Within r²SCAN+U, ZnMnSn2O6 (R3) is found to have a distance to the next valence band of its spin of 0.04 eV.
Within r²SCAN, rhodium dissolved at low concentration in hexagonal Y5Ge3 (yttrium germanide) (P63/mcm) (remark: it replaces Ge; with a chemical potential of -2.47 eV for the replaced atom) is found to have a heat of solution from its element of -1.36 eV.
cubic GeTe (Fm-3m) was studied in HSE06 with spin-orbit coupling where it matters, over all directions, where its mean electron effective mass equals 0.09 m_e.
Ta19.6Al8.3Ba5.3O66.8 glass was studied in r²SCAN+rVV10 (remark: a learned potential made the glass), where its density equals 6.539 g/cm³, its Young's modulus equals 87.865 GPa, its mean coordination of the cations equals 5.765, its mean bond length equals 2.127 Å and its formation energy equals -3.146 eV/atom.
Within r²SCAN, hexagonal intermetallic URhGa (P-62m) is found to have a net magnetic moment of 0.00 μB/atom. As measured, it has a saturation moment per atom of 0.13 μB (Fe2P type, polycrystal, 4.2 K, spontaneous moment).
orthorhombic N3Cl (Cmc21) was studied in rev-vdW-DF2, where its mean electron effective mass equals 1.58 m_e.
Within r²SCAN+rVV10, amorphous Sb22Te40Se38 (remark: a learned potential made the glass) is found to have a harmonic heat capacity (500 K) of 0.229 J/(g K) and a harmonic heat capacity (600 K) of 0.230 J/(g K).
P63/mmc Os(10-11) on Pmn21 AgCd2GaS4(010) was studied in r²SCAN+rVV10 (remark: this method failed a lab check: work of separation), where its work of separation equals 1.97 J/m².
SrSn4(PO4)6 (R-3) was studied in r²SCAN, where its electron density of states mass equals 0.56 m_e, its effective density of conduction states at 300 K equals 1e+19 per cm³, its distance to the next conduction band equals 0.67 eV, its hole mass equals 29 m_e, its hole density of states mass equals 23 m_e and its effective density of valence states at 300 K equals 2.7e+21 per cm³.
Within PBEsol, trigonal intermetallic Ni2AgGa2 (P-3m1) is found to have a lowest optical phonon at the zone centre (negative if imaginary) of 109.2 cm⁻¹.
Within r²SCAN+rVV10 shifted to the HSE06 gap, orthorhombic Ba3VS5 (barium vanadium sulfide) (Pnma) is found to have a theoretical onset above band gap of 0.04 eV, an onset of direct absorption at 10 per μm of 2.58 eV, a direct absorption at 589 nm of 3.2 per μm and an efficiency of an ideal solar cell 0.5 μm thick by direct absorption of 16.4 %.
monoclinic Pb2Nb2O3(SeO3)4 (C2/c) was studied in BEEF-vdW, where its volume equals 16.8 Å³/atom. Measurements on it find a volume of 15.45 Å³/atom (293 K, diffraction).
Within r²SCAN+rVV10, tetragonal AlGaAs2 (100) [zincblende (110)] with a fluorite-type HgF2 (110) overlayer is found to have a work of separation of 3.07 J/m² and a shortest distance across of 1.72 Å.
orthorhombic Ca2ThS4 (calcium thorium sulfide) (Cmmm) ([001] axis strained uniaxially by -1.5%) was studied in HSE06, where its theoretical band gap equals 3.32 eV.
Within WC, cubic intermetallic CdRuPdIn (F-43m) is found to have a density of states within about 0.2 eV of the Fermi level of 0.464 states/eV per atom and a mean Fermi velocity of 4.813 10⁵ m/s.
The (1 0 0) surface plane of orthorhombic intermetallic AuGa (Pnma) (outermost layer Ga, subsurface 2 Au) was studied in r²SCAN, where its surface energy equals 0.92 J/m2.
cubic Mn2FeSi (manganese iron silicide) (F-43m) (fixed Mn2FeGe cell) was studied in PBEsol+DMFT, where its largest lasting moment of a d shell in the paramagnet equals 2.936 μB and its largest instantaneous moment of a d shell equals 3.233 μB.
Within HSE06, Ba3Cu2AgO6 (C2/m) is found to have a theoretical band gap of 0.00 eV.
spinel MgTi2O4 ([111] axis strained uniaxially by -2.4%) was studied in BEEF-vdW, where its density of states within about 0.4 eV of the Fermi level equals 0.621 states/eV per atom.
Interstitial palladium in orthorhombic Pd(IO3)2 (Pbca) (at the chemical potentials of the host's decomposition phases) was studied in r²SCAN+rVV10 with HSE06 band edges, where its formation energy with Fermi level at valence band top (charge +2) equals 0.60 eV, its formation energy with Fermi level at valence band top (charge +1) equals 1.30 eV, its formation energy with Fermi level at valence band top (charge 0) equals 2.91 eV and its formation energy with Fermi level at valence band top (charge -1) equals 5.20 eV.
Within r²SCAN+SOC, trigonal MnSnTeO6 (P-31c) is found to have a magnetic anisotropy constant of -0.15 MJ/m³ and a magnetic anisotropy energy of -0.11 meV per magnetic atom.
A substitutional lithium impurity at the zinc site in trirutile ZnSb2O6 was studied in r²SCAN with HSE06 band edges (remark: further charges may be stable), where its zero phonon line (electron capture at charge 0) equals 2.19 eV, its relaxation energy (electron capture at charge 0) equals 0.88 eV, its mean phonon energy (electron capture at charge 0) equals 63 meV, its lower bound on the Huang Rhys factor (electron capture at charge 0) equals 14.0, its classical barrier to nonradiative capture (electron capture at charge 0) equals 0.48 eV and its emission peak if radiative (electron capture at charge 0) equals 1.31 eV.
Within PBE0, a complex of a substitutional sulfur impurity at the oxygen site and a substitutional iron impurity at the gallium site in β-Ga2O3 (remark: Fe_Ga–S_O(+4) may not be converged; S_O(+4) may not be converged; the host may rearrange around S_O(+4)) is found to have a binding energy (positive if they attract) (Fe_Ga(0) + S_O(+4) → Fe_Ga–S_O(+4)) of 0.06 eV.
tetragonal intermetallic LaIn2Al (P4/mmm) was studied in r²SCAN, where its unscreened plasma energy of free electrons equals 5.84 eV, its least unscreened plasma energy over polarisations equals 5.57 eV, its lowest plasmon equals 12.24 eV, its plasmonic quality −ε1/ε2 at 633 nm equals 0.72, its sunlight absorbed by an opaque piece equals 29 % and its daylight through a 10 nm film equals 18 %.